[HSE] La2CeP3 (space group P-3m1): highest Ce on-site moment magnitude within atom-centered spheres = 0.98 μ_B
[HSE] Pa2ClF8 (space group C2/m): highest Pa on-site moment magnitude within atom-centered spheres = 0.38 μ_B
[HSE] Cs2RbCoF6 (space group Immm): highest Co on-site moment magnitude within atom-centered spheres = 3.22 μ_B, highest F on-site moment magnitude within atom-centered spheres = 0.10 μ_B
[HSE] LiCoBO3 (space group P-1): highest Co on-site moment magnitude within atom-centered spheres = 2.54 μ_B
[HSE] CuMg2TeO6 (space group P1): highest Cu on-site moment magnitude within atom-centered spheres = 0.77 μ_B
[HSE] K2NaMnF6 (space group I4/mmm): highest Mn on-site moment magnitude within atom-centered spheres = 3.29 μ_B
[HSE] MgV2O4 (space group P1): highest V on-site moment magnitude within atom-centered spheres = 1.54 μ_B; vs experiment: MgV2O4 (tetragonally distorted spinel, I-4m2): ordered moment = 0.47 μB (for V, neutron diffraction)
[HSE] AcGaIO6 (space group P312): highest O on-site moment magnitude within atom-centered spheres = 0.13 μ_B, highest I on-site moment magnitude within atom-centered spheres = 0.11 μ_B